First-principles data

The O 1s level in CaV2O5 in No. 59 (reference: IrO2, in space group 136) was studied in r²SCAN, where its initial state part of the shift equals -0.95 eV and its screening part of the shift equals 1.20 eV.
The Cu 2p level in CuRhF6 in No. 148 (reference: copper, in space group 225) was studied in r²SCAN (remark: Divalent Cu's line probably comes out about 1.5 eV too low, so even the shift's sign may be wrong; Its screening part is beyond any in our tests, so the electrons may have settled in a wrong state), where its initial state part of the shift equals 0.98 eV and its screening part of the shift equals -3.02 eV.
The V 2p level in trirutile Ta2VO6 (reference: vanadium, in space group 229) was studied in r²SCAN, where its initial state part of the shift equals -0.81 eV.
Within r²SCAN, the Mn 2p level in Ba4MnRuO8 in No. 65 (reference: ferromagnetic MnP, in space group 62) is found to have an initial state part of the shift of 0.08 eV.